compound	space group	system	theory	remark	result
rhombohedral Bi2SSe2	R-3m	-	r²SCAN+D3(BJ)	-	lowest Γ-point phonon frequency excluding acoustic modes (imaginary reported as negative) 39.03 cm^-1
trigonal CsFe(SO4)2	P-3	300 K	r²SCAN+U	-	κ-weighted median phonon group velocity for transport along the most conductive direction 2.0 km/s; τ_median of heat carriers along the axis of largest κ 2.5 ps
trigonal Ba3MgU2O9	P-3m1	-	r²SCAN+U	One compound that might be among its lowest competing phases, Ba17U11O42 (from the Materials Project, space group P-1, with 70 atoms in its primitive cell), went uncalculated, so the energy above the hull may be too low	E above hull 0.0 meV per atom
tetragonal PtNiAl2	P4/mmm	-	MS-PBEl	-	computed band gap 0.00 eV